First-principles data

As measured, MgO (Fm-3m) has a Poisson's ratio of 0.18 (rock salt, 293 K), a longitudinal speed of sound of 9.708 km/s (rock salt, 298 K, Hill average of single-crystal elastic constants, ultrasonic pulse), a transverse speed of sound of 6.046 km/s (rock salt, 298 K, Hill average of single-crystal elastic constants, ultrasonic pulse) and a Debye temperature of 946 K (periclase, single crystal). According to PBEsol, periclase (MgO) has a Voigt-Reuss-Hill Poisson ratio ν_VRH of 0.186, a polycrystalline longitudinal elastic wave velocity v_l of 9.527 km/s, a v_t (polycrystal) of 5.915 km/s and an elastic Debye temperature θ_D of 920.9 K.
Experiment gives CdS (P63mc) a Debye temperature of 219 K. Experiment gives CdS (hexagonal, P63mc) a Poisson's ratio of 0.38 (polycrystal, 293 K). Experiment gives CdS (hexagonal, point group 6mm, P63mc) a transverse speed of sound of 1800 m/s (single crystal, shear mode). Experiment gives CdS (wurtzite, P63mc) a longitudinal speed of sound of 4.24 km/s. At the r2SCAN level, zinc-blende CdS (F-43m) shows a Voigt-Reuss-Hill Poisson ratio ν_VRH of 0.371, a polycrystalline longitudinal elastic wave velocity v_l of 4.211 km/s, a v_t (polycrystal) of 1.907 km/s and an elastic Debye temperature θ_D of 217.4 K.
According to PBEsol, antifluorite Na2Se (Fm-3m) (at 1 GPa) has a Voigt-Reuss-Hill Poisson ratio ν_VRH of 0.276, a polycrystalline longitudinal elastic wave velocity v_l of 4.273 km/s, a v_t (polycrystal) of 2.377 km/s and an elastic Debye temperature θ_D of 270.2 K.
At the PBEsol level, KCaF3 (Pm-3m) shows a Voigt-Reuss-Hill Poisson ratio ν_VRH of 0.285, a polycrystalline longitudinal elastic wave velocity v_l of 5.813 km/s, a v_t (polycrystal) of 3.189 km/s and an elastic Debye temperature θ_D of 410.3 K.
Experiment gives unstrained BP (F-43m) a Poisson's ratio of 0.15 (polycrystal, derived from nanoindentation modulus and X-ray bulk modulus) and a Debye temperature of 985 K. At the PBEsol level, wurtzite BP (P6₃mc, No. 186) (+1.6% (112̄0) biaxial strain) shows a Voigt-Reuss-Hill Poisson ratio ν_VRH of 0.115, a polycrystalline longitudinal elastic wave velocity v_l of 11.13 km/s, a v_t (polycrystal) of 7.344 km/s and an elastic Debye temperature θ_D of 1049 K.
According to r2SCAN, Mo₂NbW (P2/m, No. 10) has a Voigt-Reuss-Hill Poisson ratio ν_VRH of 0.307, a polycrystalline longitudinal elastic wave velocity v_l of 5.853 km/s, a v_t (polycrystal) of 3.087 km/s and an elastic Debye temperature θ_D of 406.0 K.
Experimentally, ScN (Fm-3m) has a Debye temperature of 721 K. According to PBEsol, rock-salt ScN (Fm3̄m, No. 225) has a Voigt-Reuss-Hill Poisson ratio ν_VRH of 0.190, a polycrystalline longitudinal elastic wave velocity v_l of 9.981 km/s, a v_t (polycrystal) of 6.174 km/s and an elastic Debye temperature θ_D of 908.1 K.
At the PET-OMAD-S (machine-learned potential) level, KH (Fm-3m) shows a Voigt-Reuss-Hill Poisson ratio ν_VRH of 0.195, a polycrystalline longitudinal elastic wave velocity v_l of 4.340 km/s, a v_t (polycrystal) of 2.670 km/s and an elastic Debye temperature θ_D of 312.9 K.
According to PBEsol, antifluorite Rb2S (Fm-3m) has a Voigt-Reuss-Hill Poisson ratio ν_VRH of 0.303, a polycrystalline longitudinal elastic wave velocity v_l of 3.087 km/s, a v_t (polycrystal) of 1.642 km/s and an elastic Debye temperature θ_D of 162.8 K.
At the PBEsol level, C15 Rh₂Lu shows a Voigt-Reuss-Hill Poisson ratio ν_VRH of 0.310, a polycrystalline longitudinal elastic wave velocity v_l of 4.803 km/s, a v_t (polycrystal) of 2.521 km/s and an elastic Debye temperature θ_D of 328.4 K.
According to PBEsol, cubic perovskite CsCaF3 (Pm-3m) has a Voigt-Reuss-Hill Poisson ratio ν_VRH of 0.269, a polycrystalline longitudinal elastic wave velocity v_l of 4.713 km/s, a v_t (polycrystal) of 2.649 km/s and an elastic Debye temperature θ_D of 333.6 K.
Experimentally, CsI (Pm-3m) has a Poisson's ratio of 0.26 (CsCl type), a longitudinal speed of sound of 2.212 km/s (CsCl structure, polycrystal, derived from elastic constants and density, VRH average), a transverse speed of sound of 1.276 km/s (CsCl type, 286 K, Hill average of single-crystal elastic constants, ultrasonic pulse) and a Debye temperature of 101 K (CsCl type, 298 K, diffraction, X-ray Debye-Waller factors). At the LDA level, CsCl-type CsI shows a Voigt-Reuss-Hill Poisson ratio ν_VRH of 0.252, a polycrystalline longitudinal elastic wave velocity v_l of 2.454 km/s, a v_t (polycrystal) of 1.413 km/s and an elastic Debye temperature θ_D of 133.4 K.
At the PBEsol level, double perovskite ScNaCs₂F₆ shows a Voigt-Reuss-Hill Poisson ratio ν_VRH of 0.274, a polycrystalline longitudinal elastic wave velocity v_l of 3.936 km/s, a v_t (polycrystal) of 2.197 km/s and an elastic Debye temperature θ_D of 283.2 K.
At the PBEsol level, cubic RuSe₂ shows a Voigt-Reuss-Hill Poisson ratio ν_VRH of 0.237, a polycrystalline longitudinal elastic wave velocity v_l of 5.996 km/s, a v_t (polycrystal) of 3.520 km/s and an elastic Debye temperature θ_D of 449.3 K.
At the PBEsol level, HfOS (P2₁3, No. 198) shows a Voigt-Reuss-Hill Poisson ratio ν_VRH of 0.317, a polycrystalline longitudinal elastic wave velocity v_l of 5.321 km/s, a v_t (polycrystal) of 2.752 km/s and an elastic Debye temperature θ_D of 373.2 K.
As measured, Ni2Y (F-43m) has a Debye temperature of 295 K (polycrystal, calorimetric, Cp/T against T² below 4 K). At the LDA level, Ni₂Y (Fd3̄m, No. 227) shows a Voigt-Reuss-Hill Poisson ratio ν_VRH of 0.328, a polycrystalline longitudinal elastic wave velocity v_l of 5.269 km/s, a v_t (polycrystal) of 2.666 km/s and an elastic Debye temperature θ_D of 367.7 K.